DFT results

Formula	Symmetry	System	Functional	Remark	Result	experimental value
Al$_4$Pt$_4$Cs	I4/m, #87	(1 0 0) surface plane	r2SCAN	-	surface formation energy 0.67 J/m^2	-
HfZrS4	C2/m	sheet, 2 layers	MACE-MPA-0+D3(BJ) (machine-learned potential)	-	cleavage energy E$_{cl}$ 0.40 J/m^2	-
Pt$_2$Si	I4/mmm, #139	-	RPBE	-	average volume per atom 16.0 Å³ per atom	volume = 15.49 Å³/atom (diffraction)
RuYP	Pnma, #62	-	r2SCAN	-	spin polarization of the current (negative for minority spin) 0.0 %	-
AlPt$_2$Ta	P4/mmm, #123	-	PBEsol	without LO-TO splitting	ω$_{max}$(Γ) 311 cm⁻¹	-
cubic perovskite RbZnF3	Pm-3m	-	PET-OMAD-S (machine-learned potential)	-	compression modulus 78 GPa	-
InTiSbO6	P42nm	temperature: 300, bands: hse06, carriers: holes, doping: 19	strained cells' stresses (r²SCAN)	-	longitudinal elastic stiffness given to AMSET 336 GPa	-
Cd$_2$ZnMgO$_4$	Cmc2$_1$, #36	-	r²SCAN+rVV10	doubtful: it includes the strain energy of another functional's geometry	E$_f$ -1.75 eV atom⁻¹	-